Calculations on As2 Cu2 O10 U1 (space group C2/m) with DFT-HSE06 yield a calculated direct gap E_g^dir of 4.09 eV and a calculated band gap including spin-orbit coupling of 3.93 eV.

Experiment gives Ba0.6Sr0.4TiO3 (alloy, Pm-3m) a smallest direct gap of 3.55 eV (film, optical transmission). With optB86b-vdW, we obtain for Ba3 O15 Sr2 Ti5 (space group C2/m) a calculated direct gap E_g^dir of 1.94 eV.

Calculations on Li3 Mg1 Mn1 N3 (space group R-3) with DFT-HSE06 yield a calculated direct gap E_g^dir of 3.00 eV.

With DFT-HSE06, we obtain for KYHf3CN4 (space group P63mc) a calculated direct gap E_g^dir of 1.99 eV.